| Compound | Space group | Functional | Remark | Result | observed |
|---|---|---|---|---|---|
| tetragonal Au₂Sn | I4/mmm, no. 139 | PET-OMAD-S (machine-learned potential) | - | entropy at 298.15 K 158.16 J/(mol K) | - |
| tetragonal SrFeGaP | P4/nmm, no. 129 | DFT-r2SCAN | - | energy above hull 146 meV/atom; cohesive energy 3.77 eV/atom; states at Fermi level 0.45 per eV per atom; unenhanced Sommerfeld coefficient 4.24 mJ/(mol K²); density 4.81 g/cm³ | - |
| monoclinic Ba₂LaWO₆ | C2/m, no. 12 | r2SCAN+U | - | vibrational entropy (50 K) 33 J/(mol K); vibrational entropy (100 K) 95 J/(mol K); vibrational entropy (200 K) 202 J/(mol K); vibrational entropy (298 K) 281 J/(mol K); vibrational entropy (600 K) 440 J/(mol K); vibrational entropy (1000 K) 563 J/(mol K) | - |
| TaMoN | P4/nmm | DFT-r2SCAN | - | energy above hull 19 meV/atom; cohesive energy 7.01 eV/atom; states at Fermi level 0.23 per eV per atom; unenhanced Sommerfeld coefficient 1.65 mJ/(mol K²); density 13.06 g/cm³; formation energy with spin-orbit coupling -0.881 eV/atom | - |
| Mg3Pd4Si | I4/mmm | DFT-r2SCAN | - | energy above hull 22 meV/atom; cohesive energy 3.95 eV/atom; states at Fermi level 0.39 per eV per atom; unenhanced Sommerfeld coefficient 7.36 mJ/(mol K²); density 7.26 g/cm³ | - |
| L21 CeCu₂In | - | DFT-r2SCAN | - | energy above hull 32 meV/atom; cohesive energy 3.83 eV/atom; states at Fermi level 0.82 per eV per atom; unenhanced Sommerfeld coefficient 7.72 mJ/(mol K²); density 8.28 g/cm³ | Sommerfeld coefficient 1200 mJ/(mol K²) (cubic Heusler type, approximate, heavy fermion, value at 1 K) |
| cubic Co₆PtPd | Fm3̄m, no. 225 | PBEsol+DMFT | - | electronic heat capacity coefficient γ 147.04 mJ/(mol K²) | - |
| orthorhombic YbRhAl | Pnma, no. 62 | DFT-r2SCAN | - | energy above hull 0.0 meV/atom; cohesive energy 4.55 eV/atom; states at Fermi level 0.87 per eV per atom; unenhanced Sommerfeld coefficient 6.18 mJ/(mol K²); density 8.98 g/cm³; formation energy with spin-orbit coupling -0.891 eV/atom | - |
| trigonal Rh₃PtGa₂ | P3̄m1, no. 164 | PBEsol+DMFT | - | electronic heat capacity coefficient γ 7.998 mJ/(mol K²) | - |
| tetragonal RbLiS | P4/nmm, no. 129 | PET-OMAD-S (machine-learned potential) | - | entropy at 298.15 K 98.49 J/(mol K) | - |
| trigonal SrCo₂F₆ | P3̄1m, no. 162 | r2SCAN+U | - | vibrational entropy (50 K) 21.6 J/(mol K); vibrational entropy (100 K) 70.2 J/(mol K); vibrational entropy (200 K) 165.6 J/(mol K); vibrational entropy (298 K) 239.4 J/(mol K); vibrational entropy (600 K) 384.3 J/(mol K); vibrational entropy (1000 K) 496.8 J/(mol K) | - |
| orthorhombic Ba₂PtSi | Amm2, no. 38 | DFT-r2SCAN | - | energy above hull 79 meV/atom; cohesive energy 4.36 eV/atom; states at Fermi level 0.48 per eV per atom; unenhanced Sommerfeld coefficient 4.52 mJ/(mol K²); density 6.58 g/cm³; formation energy with spin-orbit coupling -0.741 eV/atom | - |
| orthorhombic ScTaB₃ | Cmcm, no. 63 | DFT-r2SCAN | - | energy above hull 16 meV/atom; cohesive energy 7.00 eV/atom; states at Fermi level 0.27 per eV per atom; unenhanced Sommerfeld coefficient 3.15 mJ/(mol K²); density 8.24 g/cm³; formation energy with spin-orbit coupling -0.886 eV/atom | - |
| hexagonal SmMgPt | P6̄2m, no. 189 | DFT-r2SCAN | 4f levels left out | energy above hull 0.0 meV/atom; states at Fermi level 0.81 per eV per atom; unenhanced Sommerfeld coefficient 5.76 mJ/(mol K²); density 9.32 g/cm³; formation energy with spin-orbit coupling -0.978 eV/atom | - |
| orthorhombic Ag₂HgSnSe₂S₂ | Fmm2, no. 42 | r2SCAN+rVV10 | - | energy above hull 33 meV/atom; cohesive energy 3.04 eV/atom; states at Fermi level 0.003 per eV per atom; unenhanced Sommerfeld coefficient 0.048 mJ/(mol K²); density 6.06 g/cm³; formation energy with spin-orbit coupling -0.272 eV/atom | - |
| triclinic Ba₂CuTeO₆ | P1̄, no. 2 | DFT-r2SCAN | - | isochoric heat capacity (50 K) 49 J/(mol K); isochoric heat capacity (100 K) 104 J/(mol K); isochoric heat capacity (200 K) 170 J/(mol K); isochoric heat capacity (298 K) 203 J/(mol K); isochoric heat capacity (600 K) 235 J/(mol K); isochoric heat capacity (1000 K) 244 J/(mol K) | - |
| PdSbAs | Pmn21 | r2SCAN+rVV10, harmonic | - | top of the phonon spectrum by r2SCAN 229 cm⁻¹; vibrational entropy at 298 K by r2SCAN 104.7 J/(mol K); most imaginary phonon (negative, or 0 if there is none) by r2SCAN 0 cm⁻¹; root-mean-square displacement of Sb along one axis at 0 K by r2SCAN 0.0354 Å; mean frequency of Sb's vibrations by r2SCAN 136 cm⁻¹; mean force constant of Sb by r2SCAN 153 N/m | - |
| rhombohedral Eu₂Cu₃Ag₆In₈ | R3̄m, no. 166 | r2SCAN, quasi-harmonic to first order, at constant pressure, with the electrons' part, if any | - | heat capacity at constant pressure at 300 K by r2SCAN 492 J/(mol K) | - |
| rocksalt lead selenide (PbSe) | - | PET-OMAD-S (machine-learned potential) | - | mean linear thermal expansion coefficient at 300 K 21.85 10⁻⁶/K; mean Grüneisen parameter at 300 K 2.177; heat capacity at constant pressure at 300 K 51.32 J/(mol K); entropy at 298.15 K 105.02 J/(mol K) | linear thermal expansion coefficient 20 10⁻⁶/K (293 K), Grüneisen parameter 2 (powder, 298 K, thermodynamic), heat capacity 50.3 J/(mol K) (NaCl type, 300 K), standard entropy 97.9 J/(mol K) (clausthalite, 298 K) |
| monoclinic MnRh₃Pt | P2₁/m, no. 11 | DFT-r2SCAN | - | energy above hull 77 meV/atom; cohesive energy 5.27 eV/atom; states at Fermi level 1.10 per eV per atom; unenhanced Sommerfeld coefficient 12.95 mJ/(mol K²); density 13.21 g/cm³; formation energy with spin-orbit coupling -0.225 eV/atom | - |
| tetragonal ZrRu₂IrB | P4/mmm, no. 123 | DFT-r2SCAN | - | energy above hull 0.0 meV/atom; cohesive energy 6.95 eV/atom; states at Fermi level 0.27 per eV per atom; unenhanced Sommerfeld coefficient 3.20 mJ/(mol K²); density 11.87 g/cm³; formation energy with spin-orbit coupling -0.626 eV/atom | - |
| FeSbTe | P21/c | DFT-r2SCAN | - | energy above hull 82 meV/atom; cohesive energy 3.17 eV/atom; states at Fermi level 0.13 per eV per atom; unenhanced Sommerfeld coefficient 0.93 mJ/(mol K²); density 7.91 g/cm³; formation energy with spin-orbit coupling -0.002 eV/atom | density 7.97 g/cm³ (arsenopyrite type, 298 K, X-ray density) |
| tetragonal Zr₂Pd₉In | P4/mmm, no. 123 | DFT-r2SCAN | - | energy above hull 0.0 meV/atom; cohesive energy 4.98 eV/atom; states at Fermi level 0.21 per eV per atom; unenhanced Sommerfeld coefficient 5.8 mJ/(mol K²); density 10.86 g/cm³ | - |
| chalcopyrite BeSiAs₂ | - | DFT-r2SCAN | - | mean linear thermal expansion coefficient at 300 K 5.073 10⁻⁶/K; mean Grüneisen parameter at 300 K 0.719; heat capacity at constant pressure at 300 K 81.76 J/(mol K); entropy at 298.15 K 89.88 J/(mol K) | - |